{"formula": "Cu2O(110) [Pn-3m] deposited on CoCr2O4(110) [Fd-3m]", "xc": "r2SCAN+rVV10", "minimum interfacial distance [Å]": 1.88}
{"formula": "HfAg2CsF8", "sg": "C2/m", "xc": "r2SCAN shifted to the HSE06 gap", "refractive index n in the crystallographic c direction at λ = 589 nm": 1.12, "refractive index nb at 589 nm": 1.47, "RI (589 nm, ⊥ bc plane)": 1.64}
{"formula": "MgRh/In2AsP(001) stack", "xc": "r2SCAN with HSE06 band edges", "remark": "this method failed its lab check", "φBn [eV]": -0.01, "φBp [eV]": 0.76}
{"formula": "Ge/ZnSe1−xTex (x = 0.3125) interface, strained to GaAs (110)", "xc": "HSE06 + SOC", "remark": "this method failed a lab check: barrier for electrons", "CBO (ZnSe0.6875Te0.3125 − Ge) [eV]": 0.241}
{"formula": "Hf3CBi", "sg": "Cmcm", "xc": "r2SCAN", "shear elastic modulus [GPa]": 54, "elastic modulus [GPa]": 142}
{"formula": "YRbSe4", "sg": "P4/nbm", "xc": "r2SCAN+rVV10", "hole effective mass in the ab plane [m0]": 0.31}
{"formula": "K2GaO2F", "sg": "P-3m1", "xc": "PBEsol", "lowest zone-center optical phonon frequency (negative if imaginary) [cm⁻¹]": 91.53}
{"formula": "Ca5SrS6", "sg": "C2/m", "case": "substitutional Co on the Ca site, site 4h at 0 0.17 0.5", "xc": "r2SCAN with HSE06 band edges", "ZPL for capture of a valence-band hole (initial charge state -1) [eV]": 2.14, "relaxation energy for hole capture in charge state -1 [eV]": 0.69, "mean energy of the phonons coupled to hole capture by a centre of charge -1 [meV]": 24, "lower bound on the Huang–Rhys factor S for hole capture in charge state -1": 28.7, "classical activation energy for non-radiative capture of a hole by the defect with charge -1 [eV]": 0.75, "photoluminescence peak energy for radiative recombination of a valence-band hole with the defect in charge state -1 [eV]": 1.44}
{"formula": "CuScSi2", "sg": "Cmcm", "xc": "r2SCAN", "imaginary part of the dielectric constant due to interband transitions at 3 eV": 16, "imaginary part of the dielectric constant due to interband transitions at 5 eV": 9.2}
{"formula": "K2SiO2N2H4", "sg": "P21/c", "case": "electron carriers", "xc": "r2SCAN + SOC", "absolute Seebeck coefficient S(T = 600 K) at doping level N = 1e+18 cm⁻³ [uV/K]": -490, "absolute Seebeck coefficient S(T = 600 K) at doping level N = 1e+19 cm⁻³ [uV/K]": -294, "absolute Seebeck coefficient S(T = 600 K) at doping level N = 1e+20 cm⁻³ [uV/K]": -122}
{"formula": "V2PtGe", "sg": "P4/mmm", "xc": "r2SCAN", "remark": "The state that began with all its spins parallel has lost its moments, and lies 148 meV per spin above this order in r2SCAN, which is far less than parallel spins do in the model. So its spins don't follow the model, and none of these values can be relied on", "magnetic transition temperature from mean-field theory (MFT) [K]": 1410, "paramagnetic Curie temperature θp [K]": -1370, "magnon bandwidth [meV]": 605, "largest spin-wave velocity [km s⁻¹]": 150}
{"formula": "Ru2Y3Ca", "sg": "P4/mmm", "xc": "r2SCAN", "number of interstitial electrons per formula unit": 0.48}
{"formula": "Fm-3m Rb2O(110) on P41212 SiO2(001), fit 4", "xc": "r2SCAN+rVV10 with HSE06 band edges", "VBO (Rb2O − SiO2) [eV]": 4.90, "CBO (Rb2O − SiO2) [eV]": 0.0908}
{"formula": "BaMoO4", "sg": "I41/a", "case": "on the lattice of PbMoO4", "xc": "DD-RSH-CAM", "computed E_gap [eV]": 7.2, "experiment": "unstrained BaMoO4 (I41/a): band gap = 4.43 eV (Urbach fit of absorption edge)"}
{"formula": "Nb2PaCaO8", "sg": "I-4", "xc": "r2SCAN shifted to the HSE06 gap", "refractive index in the long-wavelength limit": 2.15, "high-frequency relative permittivity": 4.61, "real part of the complex refractive index at 589 nm": 2.36, "birefringence Δn at long wavelengths": 0.077, "birefringence value (Δn) at λ = 589 nm": 0.135, "direct optical absorption onset E_onset at 1 μm⁻¹ [eV]": 2.06}
{"formula": "ZnCaSbF", "sg": "P4/nmm", "case": "electron carriers", "xc": "HSE06 + SOC", "maximum power factor divided by relaxation time at 600 K with a Seebeck coefficient magnitude of at least 100 μV/K [×10¹⁰ W/(m K² s)]": 11, "maximum power factor divided by relaxation time at 900 K with a Seebeck coefficient magnitude of at least 100 μV/K [×10¹⁰ W/(m K² s)]": 17}